Computed values

## potassium barium bismuth oxide (KBa<sub>2</sub>Bi<sub>2</sub>O<sub>7</sub>) (#139)
r2SCAN results
volume: 16.9 A^3/atom

## Cs2Ba3Cu2Sb2S10 (C2/m), S vacancy, site 8j at 0.06 0.14 0.74
DD-RSH-CAM results
remark: further charges may be stable; From another starting structure this defect rearranged the whole cell, so a lower form exists, its energies are upper limits, and its levels may be wrong
transition level ε(0/1+) measured from the VBM: 0.99 eV
donor ionization energy (0/1+): 2.10 eV

## β-trisilicon tetranitride (#176), Mg–Mg complex (Mg<sub>Si</sub>–Mg<sub>Si</sub>)
PBE0 results
remark: Mg_Si–Mg_Si(-4) may not be converged
transition level ε(4-/3-) measured from the VBM: 3.55 eV

## magnesium titanium oxide (MgTi<sub>2</sub>O<sub>4</sub>) (#227), +2% [001] uniaxial strain
r2SCAN results
crystallographic density D<sub>x</sub>: 4.026 g/cm3
average nearest-neighbour interatomic distance: 1.983 Å
shortest O–neighbor distance in the first coordination shell: 1.958 Å
largest O–ligand distance in the first coordination shell: 2.057 Å
⟨ε<sub>⊥</sub>⟩: -0.744 %
experimental value: unstrained MgTi2O4 (spinel, Fd-3m): density = 4.05 g/cm³ (pycnometry)

## barium niobium oxide (Ba<sub>2</sub>Nb<sub>2</sub>O<sub>7</sub>) (#12)
HSE06 results
calculated band-gap energy: 5.81 eV

## GeHg<sub>2</sub>S (#160)
r2SCAN+rVV10 shifted to the HSE06 gap results
calculated absorption onset relative to the band gap: 0.64 eV
photon energy at which the direct absorption coefficient reaches 10 μm⁻¹: 1.32 eV
direct absorption coefficient at 589 nm: 35 per μm
ideal PCE at 0.5 μm absorber thickness (direct transitions only): 8.8 %

## scandium rhodium silicide (Sc<sub>2</sub>Rh<sub>3</sub>Si<sub>5</sub>) (#15)
r2SCAN results
density of states at the Fermi level: 0.34 per eV per atom

## hexagonal tungsten carbide (10-11)/orthorhombic molybdenum trioxide (100) stack
r2SCAN+rVV10 results
shortest distance across the interface: 1.83 Å
potential step due to the interface dipole: -2.30 eV

## zirconium nickel phosphide (Zr<sub>2</sub>NiP<sub>2</sub>) (#194), (0001) surface plane, outermost layer NiP, subsurface Zr and, on the other side, outermost layer Zr, subsurface P
r2SCAN results
mean E<sub>surf</sub>: 2.41 J/m²
azimuthally averaged mean surface stress (tensile > 0): 1.0 N/m

## Ba<sub>8</sub>CaO<sub>24</sub>Sr<sub>3</sub>W<sub>4</sub> (#2)
r2SCAN results
energy above the convex hull: 3 meV/atom
E<sub>coh</sub>: 6.11 eV/atom
crystallographic density D<sub>x</sub>: 6.71 g/cm3
E<sub>form</sub> (SOC): -3.006 eV/atom

## NiRh6Ir (P4/mmm)
r2SCAN results
per-atom electron population of the occupied Ni(3d) states: 8.7
mean energy of the filled nickel 3d states measured from the Fermi level: -2.07 eV
per-atom electron population of the occupied Rh(4d) states: 8.2
mean energy of the filled rhodium 4d states measured from the Fermi level: -3.13 eV
per-atom electron population of the occupied Ir(5d) states: 7.8
mean energy of the filled iridium 5d states measured from the Fermi level: -3.74 eV

## yttrium nickel boride (YNi<sub>2</sub>B<sub>2</sub>) (#15), (11-1) surface plane, outermost layer Y, subsurface Ni
r2SCAN results
isotropic surface stress f (tensile positive): 1.6 N/m

## karrooite (magnesium dititanate) (#63)
revPBE results
G (polycrystalline average): 68.9 GPa
E<sub>iso</sub>: 180 GPa
polycrystalline Poisson's ratio ν: 0.303
elastic stiffness c11: 283 GPa
elastic stiffness c12: 137 GPa
elastic stiffness c13: 98.1 GPa
experimental value: Young's modulus = 250 GPa (298 K)

## C18H26CuN4O8S2 (P-1)
r2SCAN+rVV10 results
pressure derivative of the band gap: 1.9 meV/GPa
calculated band gap volume deformation potential: -0.04 eV
calculated volume deformation potential of the minimum direct band gap: 0.01 eV
B: 18.8 GPa

## Ir-Pd-Ga compound Ir<sub>3</sub>PdGa<sub>4</sub> (#123)
r2SCAN results
calculated band gap with SOC: 0.00 eV

## barium chromium nitride (Ba<sub>3</sub>CrN<sub>3</sub>) (#176)
r2SCAN results
crystallographic density D<sub>x</sub>: 5.12 g/cm3
formation energy with respect to competing phases: -44 meV/atom
E<sub>coh</sub>: 4.36 eV/atom

## Ba<sub>3</sub>F<sub>2</sub>O<sub>5</sub>Sc<sub>2</sub> (#139), T = 300 K
r2SCAN results
median speed of the phonons responsible for heat conduction along the easiest heat-flow direction: 2.1 km/s
median lifetime of phonons carrying heat along the best-conducting direction: 4.6 ps

## strontium tin oxide (Sr<sub>4</sub>SnO<sub>6</sub>) (#167), Pb replacing Sn (Pb<sub>Sn</sub>), 1 in every 4 substituted
PBE0 results
calculated largest spacing between adjacent energy levels near the Fermi level: 4.919 eV
calculated occupied-unoccupied gap: 4.919 eV

## BaO<sub>6</sub>SbTa (#163), mobile holes (h⁺)
r2SCAN with spin–orbit coupling results
S (600 K, doping 1e+18 cm⁻³): 766 uV/K
S (600 K, doping 1e+19 cm⁻³): 568 uV/K
S (600 K, doping 1e+20 cm⁻³): 372 uV/K
S (600 K, doping 1e+21 cm⁻³): 188 uV/K

## Ba3SrIn2 (Pmc21)
r2SCAN results
maximum sphere-projected spin moment: 0.17 μ_B

## Mg2PaPuO8 (Cmmm)
r2SCAN results
Mg-site V<sub>zz</sub>: -1.59 ×10²¹ V/m²
Mg quadrupolar asymmetry parameter η<sub>Q</sub>: 0.86
magnitude of the Mg quadrupole coupling constant: 7.64 MHz
highest zero-field quadrupole resonance frequency of the Mg nuclei: 2.07 MHz

## Cd-Ag compound CdAg<sub>3</sub> (#12)
SOGGA results
D(E) averaged from about 0.2 eV below to about 0.2 eV above E<sub>F</sub>: 0.247 states/eV per atom
mean carrier speed at the Fermi energy: 12.59 10⁵ m/s
total-energy difference E − E_Pm-3m: 9.04 meV/atom

## SmScGe (I4/mmm)
r2SCAN results
non-4f contribution to the total magnetic moment: 0.97 μB per formula unit
μ₀M (excl. 4f moments): 0.16 T
Fermi-level spin polarization in percent (4f moments excluded): 45

## NiAs-type aluminium arsenide (#194), +2% axial strain along [0001] at fixed cross-section
BEEF-vdW results
remark: without LO-TO splitting
highest optical phonon frequency at Γ: 354 cm-1
experimental value: unstrained AlAs (zinc blende, F-43m): highest zone-centre phonon = 363 cm⁻¹ (Raman)

## strontium palladium silver antimonide (Sr<sub>2</sub>Pd<sub>4</sub>AgSb<sub>3</sub>) (#115)
r2SCAN results
strontium 4d density of states at the Fermi energy per eV per strontium atom: 0.38
palladium 4d density of states at the Fermi energy per eV per palladium atom: 0.32
silver 4d density of states at the Fermi energy per eV per silver atom: 0.052
antimony 5s density of states at the Fermi energy per eV per antimony atom: 0.044
antimony 5p density of states at the Fermi energy per eV per antimony atom: 0.57

## CaCoNiP2 (I-4m2)
r2SCAN results
bulk modulus B: 122 GPa

## Cr<sub>3</sub>Se<sub>2</sub>Te (#63)
r2SCAN+rVV10 results
formation energy with respect to competing phases: 52 meV/atom
density of states at the Fermi level: 0.35 per eV per atom

## niobium palladium silicide (NbPdSi) (#62)
r2SCAN results
density of states at the Fermi level: 0.55 per eV per atom

## Zn-Li compound ZnLi<sub>7</sub> (#225)
HSE06 results
remark: doubtful: it includes the strain energy of another functional's geometry
ΔH<sub>f</sub>: -0.03 eV/atom

## K<sub>2</sub>CdCr<sub>2</sub>O<sub>8</sub>·2H<sub>2</sub>O (#2)
r2SCAN results
K-site V<sub>zz</sub>: 1.06 ×10²¹ V/m²
K quadrupolar asymmetry parameter η<sub>Q</sub>: 0.48
magnitude of the K quadrupole coupling constant: 1.55 MHz
highest zero-field quadrupole resonance frequency of the K nuclei: 0.805 MHz
Cd-site V<sub>zz</sub>: -3.64 ×10²¹ V/m²
Cd quadrupolar asymmetry parameter η<sub>Q</sub>: 0.92

## SrCuMg(PO4)2 (P-1)
r2SCAN results
density-of-states mass of conduction electrons: 16 m₀
effective DOS N<sub>c</sub> (T = 300 K): 1.5e+21 per cm³
ΔE to next CB (same spin): 3.20 eV
hole effective mass: 8.0 m₀
valence band DOS mass: 12 m₀
effective DOS N<sub>v</sub> (T = 300 K): 9.9e+20 per cm³

## Ba<sub>2</sub>C<sub>6</sub>CaN<sub>6</sub>O<sub>6</sub> (0001) surface (#148), outermost layer Ba, subsurface C<sub>3</sub>O<sub>3</sub>N<sub>3</sub>, from the bulk band edges
r2SCAN results
surface electron affinity χ: 0.98 eV